{"formula": "AlGa5P3Sb3", "sg": "Pmm2", "case": "neutral Ga_Sb (site 3 of 3), pure-element reservoirs, 24-atom supercell", "xc": "r2SCAN+D3(BJ)", "remark": "doubtful: it includes the strain energy of another functional's geometry", "formation energy [eV]": 1.14}
{"formula": "BaNdFe2O5", "sg": "Pmma", "xc": "r²SCAN", "Neel temperature without 4f moments [K]": 314, "mean field temperature without 4f moments [K]": 545, "Curie Weiss temperature without 4f moments [K]": -448, "magnon bandwidth [meV]": 76, "fastest magnon speed [km/s]": 29}
{"formula": "CsPaP2O8", "sg": "P-3", "xc": "r²SCAN", "energy above hull [meV/atom]": 0.0, "cohesive energy [eV/atom]": 5.93, "density [g/cm³]": 4.12, "formation energy with spin-orbit coupling [eV/atom]": -2.894}
{"formula": "Co2Bi11O20", "sg": "P1", "xc": "r2SCAN+U", "electron density of states mass [m_e]": 2.9, "effective density of conduction states at 300 K [per cm³]": 1.3e+20, "distance to the next conduction band of its spin [eV]": 0.07, "distance to the conduction bottom of the other spin [eV]": 0.17, "hole mass [m_e]": 1.7, "hole density of states mass [m_e]": 1.0}
{"formula": "Al2RuFe", "sg": "P2/m", "case": "Ru-99 Mossbauer data", "xc": "r²SCAN", "isomer shift against Ru metal (Ru) [mm/s]": -0.40, "quadrupole coupling (Ru) [mm/s]": 0.11, "field gradient Vzz (Ru) [×10²¹ V/m²]": 1.47, "field gradient's asymmetry (Ru)": 0.40}
{"formula": "GaScO3", "sg": "P6_3cm", "xc": "r²SCAN", "field gradient Vzz (Ga) [×10²¹ V/m²]": -7.49, "field gradient's asymmetry (Ga)": 0.07, "quadrupole coupling size (Ga) [MHz]": 31.0, "highest NQR line (Ga) [MHz]": 15.5}
{"formula": "ScY3Ge2C", "sg": "Immm", "xc": "r²SCAN", "states at the Fermi level [per eV per atom]": 0.068}
{"formula": "ordered BeTe0.5Se0.5", "sg": "I-42d", "case": "Te_i", "xc": "HSE", "transition level above valence band (+2/+1) [eV]": 0.43, "transition level below conduction band (+2/+1) [eV]": 2.53}
{"formula": "ordered SrZr0.25Ti0.75O3", "sg": "Pmmm", "case": "hole carriers", "xc": "HSE06 with spin–orbit coupling", "highest power factor over relaxation time (300 K) [×10¹⁰ W/(m K² s)]": 24, "highest power factor over relaxation time (600 K) [×10¹⁰ W/(m K² s)]": 45, "highest power factor over relaxation time (900 K) [×10¹⁰ W/(m K² s)]": 60}
{"formula": "NdY3S6", "sg": "P21/m", "xc": "r2SCAN+rVV10", "formation energy [eV per atom]": -2.43}
{"formula": "Hg2Mn3O8", "sg": "C2/m", "case": "at 600 K", "xc": "r2SCAN+U", "frequency below which heat is carried (50%) [cm-1]": 59, "frequency below which heat is carried (90%) [cm-1]": 354}
{"formula": "NiCoSi2", "sg": "P2_1", "xc": "r²SCAN", "shortest distance from Si to its first shell of neighbours [Å]": 2.295, "longest distance from Si to its first shell of neighbours [Å]": 2.759}
{"formula": "Li2(BF4)F", "sg": "I41/amd", "xc": "r2SCAN shifted to the HSE06 gap", "refractive index at long wavelengths": 1.35, "electronic permittivity": 1.81, "refractive index at 589 nm": 1.35, "birefringence at long wavelengths": 0.009, "birefringence at 589 nm": 0.009, "Abbe number": 150}
{"formula": "cubic strontium chloride", "measured": "volume = 28.30 Å³/atom (diffraction)", "xc": "GGA-PBEsol", "volume [Å³ per atom]": 27.5}
{"formula": "P-3m1 Ta2C(10-10) on Pnma TlAgTe(100)", "xc": "r2SCAN+rVV10 with HSE06 band edges", "remark": "this method failed a lab check: a barrier's change between two metals on one substrate", "electron barrier [eV]": 0.659, "hole barrier [eV]": 0.221}
{"formula": "Cd2BaCs2O4", "sg": "C2/m", "xc": "r²SCAN", "volume [Å³ per atom]": 22.6}